DFT results

Compound	Space group	Case	Functional	Volume [Å³/atom]	experiment
Ba2V2Te2O11	P21/m	-	PBE+U	17.1	volume = 16.18 Å³/atom (293 K, diffraction)
Mg₂PbSe₂SnTe₂	P3m1	1/1 superlattice	GGA-PBEsol	30.9	-
Ta2CoRh	P4/mmm	-	r²SCAN	15.0	-
B₄HfZr	Immm	-	BEEF-vdW	10.1	-